| Formula | Symmetry | System | Functional | Remark | Result | lab value |
|---|---|---|---|---|---|---|
| tetragonal CuIn$_{5}$Te$_{8}$ | P-42m | - | HSE06 | - | calculated band gap 1.1 eV | CuIn5Te8 (alloy, I-42m): band gap = 0.94 eV (UV-vis absorption) |
| B4 MgS | - | - | PBEsol | - | elastic stiffness constant C$_{33}$ 77.18 GPa; elastic stiffness constant C$_{44}$ 17.67 GPa; Voigt-Reuss-Hill Poisson ratio ν$_{VRH}$ 0.361; polycrystalline longitudinal elastic wave velocity v$_{l}$ 6.256 km s⁻¹; transverse wave speed c$_{T}$ in a polycrystalline solid 2.921 km s⁻¹; θ$_{D}$ from elastic constants 346.8 K | - |
| rock-salt ZrN | Fm-3m | - | r2SCAN | - | room-temperature resistivity 15 μΩ cm | resistivity = 20 μΩ cm (cubic, 293 K) |
| cubic TiNi$_{2}$Cd | Fm-3m | - | r2SCAN | - | mass density 8.39 g/cc; formation energy with respect to competing phases 139 meV/atom; atomisation energy per atom 3.96 eV atom⁻¹; D(E$_{F}$) 0.72 per eV per atom | - |
| hexagonal BeZrS$_{2}$ | P6$_{3}$mc | - | the learned potential PET-MAD, at its own relaxed structure and not DFT's | - | volume after relaxation with a machine learning potential 16.31 Å³/atom; E$_{f}$ (MLIP energies, MLIP-relaxed geometries) -1.307 eV atom⁻¹; ΔE$_{MLIP}$ vs. competing phases (all phases MLIP-relaxed) 245 meV/atom | - |
| L1₂-ordered AgPd$_{3}$ | - | - | LDA | - | ΔE$_{f}$ 0.0 eV atom⁻¹ | - |
| tetragonal LiThSi | I4/mmm | NSP calculation | r2SCAN | - | ΔE$_{f}$ -0.4 eV atom⁻¹ | - |
| cubic Cs$_{2}$PdBr$_{6}$ | - | - | r2SCAN | - | ΔE$_{f}$ -1.2 eV atom⁻¹ | - |
| orthorhombic RaAgAu | Pmmm | - | PBEsol with the coupling to phonons | - | electronic specific heat coefficient γ 2.74 mJ/(mol K²) | - |
| rhombohedral Hf$_{3}$Pt$_{4}$ | R-3 | - | r2SCAN | - | mass density 17.57 g/cc; atomisation energy per atom 7.15 eV atom⁻¹; D(E$_{F}$) 0.48 per eV per atom | - |
| orthorhombic NdMg$_{2}$Rh | Cmcm | (010) surface plane | PET-MAD, on structures that it relaxed and DFT didn't | on (010), with the saddle 0.32 eV below the gas | dissociative adsorption barrier of gas-phase N$_{2}$ (MLIP, on MLIP-relaxed structures) 0.00 eV | - |
| monoclinic HfZrS$_{3}$Se | Pm | ultrathin sheet, layer count 1 | PBE+D3(BJ) | - | cleavage energy E$_{cl}$ 0.4 J/m2 | - |
| orthorhombic WMo | Cmmm | biaxially strained by +0.8% in the (100) plane | LDA | without LO-TO splitting | top zone-centre optical mode 247 cm^-1 | - |
| tetragonal Cs$_{2}$EuI$_{4}$ | I4/mmm | - | r2SCAN | - | largest atom-resolved magnetic moment 6.93 μ_B; magnetization 0.00 T; energetic preference for ferromagnetism over the lowest-lying alternative ordering -1 meV per magnetic atom | - |
| orthorhombic GdGa | Cmcm | - | r2SCAN | - | mass density 7.72 g/cc; atomisation energy per atom 4.13 eV atom⁻¹; D(E$_{F}$) 0.65 per eV per atom | - |
| orthorhombic CsSnBi | Imm2 | - | HSE06 | - | calculated band gap 1.0 eV | - |
| GeSi | Pmma | - | r2SCAN | - | net spin moment 0.0 μB per atom | - |
| hcp Zr | - | (0001) surface plane, 15.4 Å thick | WC | - | DOS within ~0.2 eV of E$_{F}$ 1.282 states/eV per atom | - |
| hexagonal K$_{6}$HgTe$_{4}$ | P6$_{3}$mc | - | r2SCAN+rVV10 | - | ΔE$_{f}$ -1.1 eV atom⁻¹ | - |
| CrNiB3 | Cmcm | - | r2SCAN | - | mean atomic volume 8 Å³/atom | - |
| tetragonal HfGeTi$_{2}$O$_{8}$ | I-4m2 | - | WC | - | conduction-band effective mass 0.84 m0 | - |
| hexagonal Ni$_{2}$MnSe$_{3}$ | P6$_{3}$/mcm | - | r2SCAN+rVV10 | - | largest atom-resolved magnetic moment 4.15 μ_B; magnetization 0.00 T; energetic preference for ferromagnetism over the lowest-lying alternative ordering -87 meV per magnetic atom | - |
| tetragonal Sr$_{2}$Co$_{2}$NiSi$_{5}$ | P4mm | - | r2SCAN | the magnetic order is undecided | net spin moment 0.0 μB per atom | - |
| cubic Li$_{6}$AuZn | Pm-3 | - | r2SCAN | - | mean atomic volume 16 Å³/atom | - |